First-principles data

tetragonal CsScO(CN2) (P4/nmm) by r²SCAN+rVV10 → net magnetic moment 0.00 μB per atom
tetragonal Co2NiGa3 (P4/mmm), (110) slab, 3.9 Å film by DFT (r2SCAN) → net magnetic moment 0.57 μB per atom
orthorhombic Ba3NbAs3O (Pnma) by hybrid DFT (HSE06) → net magnetic moment 0.00 μB per atom
monoclinic Y4Cu2Cd3 (P2/m) by DFT (r2SCAN) → net magnetic moment 0.00 μB per atom
UBr2Cl2 (C2/m) by r²SCAN+rVV10 → net magnetic moment 0.00 μB per atom
tetragonal TiBe16Si15As32 (I-4) by r²SCANh → net magnetic moment 0.00 μB per atom
tetragonal Cs3Re2OF10 (I4/mmm) by DFT (r2SCAN) → net magnetic moment 0.00 μB per atom
LiCaYMgS4 (P2/m) by r²SCAN+rVV10 → net magnetic moment 0.00 μB per atom
tetragonal La2Cr2CSi2 (I4/mmm), (100) slab, 9.9 Å film by hybrid DFT (HSE06) → net magnetic moment 0.58 μB per atom
BaNi4O8 (R-3m) by DFT (r2SCAN) → net magnetic moment 0.00 μB per atom
trigonal BiScCl6 (P-31c) by DFT (r2SCAN) → net magnetic moment 0.00 μB per atom
tetragonal Hf3Tc2Tl (P4/mmm) by DFT (r2SCAN) → net magnetic moment 0.00 μB per atom
monoclinic Mn3Pt5 (P2/m), +0.5% biaxial strain in the (001) plane by hybrid DFT (HSE06) → net magnetic moment 0.00 μB per atom
rhombohedral CsOs3W2O14 (R-3m) by r²SCAN+U (remark: the magnetic order is undecided) → net magnetic moment 0.00 μB per atom
tetragonal FeScRuO5 (I4/mmm) by r²SCAN+U → net magnetic moment 0.00 μB per atom
triclinic MgSi2Se5 (P1) by r²SCAN+rVV10 → net magnetic moment 0.00 μB per atom
trigonal NaLiCdO2 (P3m1) by DFT (r2SCAN) → net magnetic moment 0.00 μB per atom
Co2FeSi (Fm-3m), -3.6% uniaxial strain along [001] by DFT (PBEsol) → net magnetic moment 1.28 μB per atom [measured: unstrained Co2FeSi (L2_1 Heusler, Fm-3m): saturation moment per atom 1.492 μB (5 K, SQUID magnetometry)]
triclinic Sc3In3N2O2F20 (P1) by DFT (r2SCAN) → net magnetic moment 0.00 μB per atom
rhombohedral Ca3Gd4O9 (R3) by DFT (r2SCAN) → net magnetic moment 0.00 μB per atom
orthorhombic Zr6Au5In (Immm) by DFT (r2SCAN) → net magnetic moment 0.00 μB per atom
hexagonal Nb2Mn3Ge (P6_3/mmc) by hybrid DFT (HSE06) → net magnetic moment 1.47 μB per atom
monoclinic CsVF4 (P2/c) by r²SCAN+U → net magnetic moment 0.00 μB per atom
tetragonal Fe7Ni5 (P4/mmm) by DFT (r2SCAN) → net magnetic moment 1.92 μB per atom
monoclinic Lu2Hf3Ta2O14 (C2/m) by DFT (r2SCAN) → net magnetic moment 0.00 μB per atom
trigonal SnHfReS6 (P3m1) by PBEsol+SOC → net magnetic moment 0.09 μB per atom
tetragonal Sr2AlSbO6 (I4/m) by hybrid DFT (HSE06) → net magnetic moment 0.00 μB per atom
monoclinic Ru2Ag3As5 (C2/m) by r²SCAN+rVV10 → net magnetic moment 0.00 μB per atom
hexagonal La3NiAl3Si2 (P-62m) by DFT (r2SCAN) → net magnetic moment 0.00 μB per atom
tetragonal ScMnSb2 (P4/nmm) by DFT (r2SCAN) → net magnetic moment 0.00 μB per atom
triclinic AgBi2Cl8 (P-1) by r²SCAN+rVV10 → net magnetic moment 0.00 μB per atom
rhombohedral NaAg2MnBr6 (R3) by r²SCAN+U+rVV10 → net magnetic moment 0.46 μB per atom